Calculated properties

Crystal; Symmetry; System; Theory; Remark; Result; experimental value
β-Si3N4; P63/m; C on N's site next to interstitial O; r²SCAN; the host may rearrange around C_N–O_i(-3); transition level ε(1-/3-) measured from the VBM 3.42 eV; -
ZnFeP2O8; P21/m, No. 11; -; r²SCAN+U; -; "main component V_zz of the EFG tensor at Zn 4.76 ×10²¹ V/m²; asymmetry parameter of the electric field gradient at Zn 0.91; magnitude of the Zn quadrupole coupling constant 14.1 MHz; maximum zinc nuclear quadrupole resonance (NQR) frequency 3.77 MHz; main component V_zz of the EFG tensor at Fe 5.40 ×10²¹ V/m²; asymmetry parameter of the electric field gradient at Fe 0.59"; -
(11-20) InMnO3 surface; P63cm, No. 185; outermost layer Mn3O5, subsurface O; r²SCAN+U; -; "Δz of surface O (positive away from the slab center) -0.08 angstrom; Δz of surface Mn (positive away from the slab center) -0.25 angstrom"; -
GaLu5S9; P-1, No. 2; -; r²SCAN shifted to the HSE06 gap; -; "threshold energy for direct absorption of 1 per micrometer 3.33 eV; theoretical onset energy in excess of the band gap E_g 0.58 eV; threshold energy for direct absorption of 10 per micrometer 3.82 eV; direct-transition absorption coefficient α(589 nm) 0.00 per μm; theoretical maximum power conversion efficiency of a 0.5 μm thick solar cell from direct absorption 2.0 %"; -
IrNi3Y4; Pmm2, No. 25; -; G0W0@r²SCAN; -; "G0W0 electron lifetime at 2 eV 4.7 fs; single-shot GW inelastic MFP of excited electrons at 2 eV 1.6 nm; single-shot GW inelastic MFP of excited electrons at 5 eV 0.4 nm; G0W0 hole lifetime at 2 eV 4.1 fs; hole IMFP at 2 eV (G0W0) 0.5 nm"; -
GdSnAl3; I4mm; -; HSE06; -; theoretical band gap E_g 0.00 eV; -
GaAgSr2F8; C2/m, No. 12; -; r²SCAN; without LO-TO splitting; highest optical phonon frequency at Γ 539 cm^-1; -
Mn2CaP2; P21/m, No. 11; -; PBEsol; doubtful; "density of electronic states g(E) within roughly 0.2 eV on either side of the Fermi level 0.757 states/eV per atom; spin polarization near E_F -17.85 %; maximum site-projected spin moment 1.578 Bohr magnetons"; Mn2CaP2 (P-3m1): ordered moment = 4.2 μB (for Mn, give or take 0.5, at a low temperature, by neutron diffraction, on a single crystal)
paramontroseite VO2; -; -; r²SCAN+U; -; "reflectance at a wavelength of 450 nm 19 %; reflectance at a wavelength of 550 nm 14 %; reflectance at a wavelength of 633 nm 10 %; reflectance at a wavelength of 650 nm 11 %"; -
Y2CoRhGa; Imm2; -; r²SCAN; -; formation enthalpy -0.60 eV/atom; -
beta-ZnP2; -; -; r²SCAN; -; "mass density 3.59 g/cm^3; energy relative to competing phases -121 meV atom⁻¹; cohesive energy of the solid 3.08 eV/atom"; density = 3.55 g/cm³ (β, monoclinic)
AlSiSe3; P-31m; -; r²SCAN+rVV10; -; "root-mean-square displacement of aluminum along the c axis at 298 K 0.136 angstrom; root-mean-square displacement of aluminum perpendicular to the c axis at 298 K 0.093 angstrom; root-mean-square displacement of silicon along the c axis at 298 K 0.120 angstrom; root-mean-square displacement of silicon perpendicular to the c axis at 298 K 0.083 angstrom; root-mean-square displacement of selenium along the c axis at 298 K 0.122 angstrom; root-mean-square displacement of selenium perpendicular to the c axis at 298 K 0.088 angstrom"; -
In2RuZr6; P-62m, No. 189; -; HSEsol; -; "second-order elastic constant C33 175.6 GPa; second-order elastic constant C44 53.59 GPa; Poisson's ratio (Voigt–Reuss–Hill average) 0.323; polycrystalline longitudinal sound velocity 4.756 km s⁻¹; transverse elastic wave velocity in the polycrystal 2.432 km s⁻¹; elastic Debye temperature θ_D 292.6 K"; -
Al8Cu4Sm; I4/mmm, No. 139; -; r²SCAN; metallic, and in good metals electrons carry most of the heat; "ratio of bulk modulus to shear modulus 1.54; speed of sound (longitudinal) 6.34 km s⁻¹; shear-wave speed c_s 3.74 km s⁻¹; average sound velocity 4.14 km s⁻¹; Debye temperature 499 K; glass limit of κ_lat 1.3 W/m-K"; -
amorphous Ge38Sb15Te47; -; -; r²SCAN with HSE06's shift; "a learned potential made the glass; this method failed a lab check: Tauc gap, between like materials"; theoretical Tauc gap 0.411 eV; -
UBaTe4; C2/m, No. 12; at 300 K; r²SCAN+rVV10; -; "Λ_median of heat-carrying phonons 13 nm; thermal-conductivity-weighted median phonon group velocity 1.5 km s⁻¹; median lifetime of heat-carrying phonons 8.7 ps"; -
ScOBr; Pmmn; -; HSE06; -; "ε_∞ 3.62; index of refraction 1.90; birefringence magnitude 0.195; reflectivity below the band gap 0.097; optical polarizability 6.73 Å³ per formula unit"; -
Pd2Ta3; I4/mmm, No. 139; -2% biaxial strain in the (001) plane; SevenNet-0 (machine-learned potential); -; wavenumber of the lowest-lying optical phonon at the Brillouin zone centre (negative if imaginary) 76.43 cm^-1; -
PtAgRbF6; P312, No. 149; -; r²SCAN shifted to the HSE06 gap; -; "threshold energy for direct absorption of 1 per micrometer 4.35 eV; theoretical onset energy in excess of the band gap E_g 0.02 eV; threshold energy for direct absorption of 10 per micrometer 4.39 eV; direct-transition absorption coefficient α(589 nm) 0.00 per μm; theoretical maximum power conversion efficiency of a 0.5 μm thick solar cell from direct absorption 0.0 %"; -
PbNiC2O6; R-3m; -; LAK; -; net magnetization 0.20 Bohr magnetons per atom; -
Mo2ZrO8; P-3m1, No. 164; at 6 GPa; HSE06+BSE; -; "E_B of the lowest-lying direct exciton 0.776 eV; E_opt (first bright exciton) 3.733 eV; index of refraction n at a wavelength of 589 nm accounting for electron-hole attraction 2.374"; -
Ta2SrN4; Cmcm, No. 63; -; HSE06 + SOC; -; "intrinsic σ/τ along the a axis at 600 K 0.00015 ×10¹⁸ per Ω m s; intrinsic σ/τ along the a axis at 900 K 0.013 ×10¹⁸ per Ω m s; σ_b/τ (undoped, 600 K) 6.7e-05 ×10¹⁸ per Ω m s; σ_b/τ (undoped, 900 K) 0.0056 ×10¹⁸ per Ω m s; intrinsic c-axis conductivity normalised by the relaxation time τ at 600 K 7.6e-05 ×10¹⁸ per Ω m s; intrinsic c-axis conductivity normalised by the relaxation time τ at 900 K 0.0056 ×10¹⁸ per Ω m s"; -
YInTe2; Cccm, No. 66; -; PBEsol; -; V/N 29.0 Å3/atom; -
NiMgYbH4; P213, No. 198; -; r²SCAN; -; electron effective mass m* 1.40 m0; -
GaZnMn4C2; P-6m2, No. 187; -; BEEF-vdW; -; "density of electronic states g(E) within roughly 0.2 eV on either side of the Fermi level 0.565 states/eV per atom; spin polarization near E_F -18.70 %; maximum site-projected spin moment 2.268 Bohr magnetons"; -
LiGdC2N4; P21/m, No. 11; -; r²SCAN; -; "average QTAIM atomic volume of Li 3.1 Å3; average QTAIM atomic volume of Gd 14.9 Å3; average QTAIM atomic volume of C 6.1 Å3; average QTAIM atomic volume of N 15.8 Å3"; -
Mg2B24C; P-4n2; Si on C's site, in the growth that favours it most; r²SCAN with HSE06 band edges; -; "formation energy E_f of the defect with charge +1 for a Fermi level at the top of the valence band 1.64 eV; formation energy E_f of the defect with charge 0 for a Fermi level at the top of the valence band 1.37 eV"; -
PdLa2BaO5; P4/mbm, No. 127; -; GW (G0W0@r²SCAN); -; theoretical band gap E_g 4.33 eV; -
PtSe; P42/mmc, No. 131; -; HSE06; -; "ε_∞ 11.3; index of refraction 3.37; birefringence magnitude 0.676; reflectivity below the band gap 0.294; optical polarizability 8.01 Å³ per formula unit"; -
(010) PbK2SeTe surface; P21/m, No. 11; 6.8 Å film; HSE06; -; surface EA 1.79 eV; -
AuBaSe3; P21/m, No. 11; -; r²SCAN+rVV10; elastically unstable; mass density 6.22 g/cm^3; -
Ag2TeI6; R-3, No. 148; -; HSE06+D3(BJ); -; bulk modulus 21 GPa; -